Calculated properties

| crystal | space group | system | theory | remark | result | observed |
|---|---|---|---|---|---|---|
| lead magnesium oxide (PbMg2O4) | P4122, #91 | - | r2SCAN | - | B0 131 GPa | - |
| Cu2P8Se3Br2 | Pbcm, #57 | - | r2SCAN+rVV10 shifted to the HSE06 gap | - | refractive index along the a axis at 589 nm 2.82; index of refraction along b at a wavelength of 589 nm 2.74; refractive index nc at 589 nm 2.91 | - |
| Y5Pd2Al4 | Pbam | - | r2SCAN | - | B0 76 GPa | - |
| C15H12N4OS | P-1, #2 | - | r2SCAN+rVV10 | - | 44 component of the elastic stiffness tensor in Voigt notation 13.6 GPa; 55 component of the elastic stiffness tensor in Voigt notation 2.8 GPa; 66 component of the elastic stiffness tensor in Voigt notation 3.0 GPa; 14 component of the elastic stiffness tensor in Voigt notation 0.7 GPa; 15 component of the elastic stiffness tensor in Voigt notation -0.5 GPa; 16 component of the elastic stiffness tensor in Voigt notation -2.3 GPa | - |
| zirconium niobium telluride (ZrNb2Te6) | C2/m, #12 | - | r2SCAN+rVV10 | - | average net Bader charge per Zr atom 1.57 e; average net Bader charge per Nb atom 1.23 e; average net Bader charge per Te atom -0.67 e | - |
| magnesium gold oxide (MgAuO2) | P-1, #2 | - | r2SCAN | - | Au 5d PDOS per atom integrated over occupied states 9.1; Au 5d-band center vs. VBM (occupied states) -3.64 eV; O 2p PDOS per atom integrated over occupied states 5.2; O 2p-band center vs. VBM (occupied states) -3.66 eV | - |
| Zr12AgAl3 | P4/mmm | - | r2SCAN | - | average net Bader charge per Zr atom 0.46 e; average net Bader charge per Ag atom -1.72 e; average net Bader charge per Al atom -1.27 e | - |
| Mg2Mn(PO4)2 | P21/c | - | r2SCAN+U | - | gravimetric heat capacity at constant volume (298 K) 0.727 J/(g K) | - |
| calcium zinc fluoride (CaZn2F6) | P-31m, #162 | - | r2SCAN+rVV10 | - | shear modulus of elasticity 32 GPa; elastic modulus (E) 85 GPa | - |
| Ag2Cd3P10 | R3m | P vacancy, site 9b at 0.18 0.82 0.24 | HSE06 | - | (+/0) thermodynamic transition level above the valence band edge 1.08 eV; (+/0) thermodynamic transition level below the conduction band edge 0.45 eV; (0/-) thermodynamic transition level above the valence band edge 1.19 eV; (0/-) thermodynamic transition level below the conduction band edge 0.33 eV | - |
| titanium tantalum niobium boride (TiTa2NbB4) | Pmm2, #25 | - | r2SCAN | metallic, and in good metals electrons carry most of the heat | B/G 1.26; longitudinal speed of sound 7.43 km/s; transverse acoustic velocity 4.62 km/s; Debye sound velocity vD 5.09 km/s; Debye temperature 679 K; κ_min 1.9 W/mK | - |
| ZrTi2In4 intermetallic | I4/mmm, #139 | - | r2SCAN | - | dip position in the reflection spectrum 440 nm; reflectance at the dip 39 % | - |
| iridium silicide (IrSi3) | P63mc, #186 | - | B3LYP | - | ΔHf 0.24 eV per atom | - |
| cesium platinum hydride (Cs2PtH6) | Fm-3m, #225 | - | HSE06 | - | calculated minimum direct energy gap 4.89 eV; calculated band gap with SOC 4.77 eV; calculated minimum direct band gap with spin-orbit coupling 4.77 eV | - |
| YFe2CP | Cmcm | - | r2SCAN | - | 44 component of the elastic stiffness tensor in Voigt notation 80.2 GPa; 55 component of the elastic stiffness tensor in Voigt notation 118 GPa; 66 component of the elastic stiffness tensor in Voigt notation 88.1 GPa | - |
| elpasolite Cs2NaTbCl6 | - | holes in the valence band | HSE06 | - | maximum power factor per unit relaxation time (PF/τ) at 300 K 28 ×10¹⁰ W/(m K² s); maximum power factor per unit relaxation time (PF/τ) at 600 K 45 ×10¹⁰ W/(m K² s); maximum power factor per unit relaxation time (PF/τ) at 900 K 52 ×10¹⁰ W/(m K² s) | - |
| CaAlSiO4F | C2/c, #15 | titanium replacing aluminum | r2SCAN with HSE06 band edges | - | (2-/3-) thermodynamic transition level above the valence band edge 7.19 eV; (2-/3-) thermodynamic transition level below the conduction band edge 0.08 eV | - |
| gallium molybdenum fluoride (GaMoF6) | R-3, #148 | (01-12) surface plane | r2SCAN+U | - | E_vac − E_VBM 7.92 eV | - |
| GaSb(111)A (F-43m)/Al2O3(0001) (R-3c) | - | - | r2SCAN+rVV10 | - | work of separation W_sep 0.856 J m-2; shortest interatomic distance across the interface 2.18 Å; dipole-induced potential shift at the interface 1.27 eV | - |
| barium nickel tungsten oxide (Ba2NiWO6) | Fm-3m, #225 | - | PBE+D3 | - | volume 13.1 Å³ per atom | volume = 13.11 Å³/atom (diffraction) |
| Hf2RuCu intermetallic | P4/mmm, #123 | - | r2SCAN | - | 11 component of the elastic stiffness tensor in Voigt notation 276 GPa; 12 component of the elastic stiffness tensor in Voigt notation 126 GPa; 13 component of the elastic stiffness tensor in Voigt notation 121 GPa; 33 component of the elastic stiffness tensor in Voigt notation 227 GPa; 44 component of the elastic stiffness tensor in Voigt notation 68.4 GPa; 66 component of the elastic stiffness tensor in Voigt notation 73.9 GPa | - |
| Ir2AlGa intermetallic | Fm-3m, #225 | - | r2SCAN | - | electronic density of states near the Fermi level (within about 0.2 eV) 0.384 states/eV per atom; ⟨vF⟩ 3.734 10⁵ m/s; polarization-averaged intraband plasma energy 4.536 eV; ρ0λ averaged over transport directions 21.09 10⁻¹⁶ Ω m² | - |
| C9H8INO2S | P-1, #2 | pressurized to 3 GPa | HSE06+D3(BJ) | - | volume 10.2 Å³ per atom | C9H8INO2S (P-1) at ambient pressure: volume = 12.69 Å³/atom (298 K, diffraction) |
| lithium lutetium tungsten oxide (LiLuW2O8) | P2/c, #13 | - | r2SCAN+rVV10 | - | ΔHf -2.77 eV per atom | - |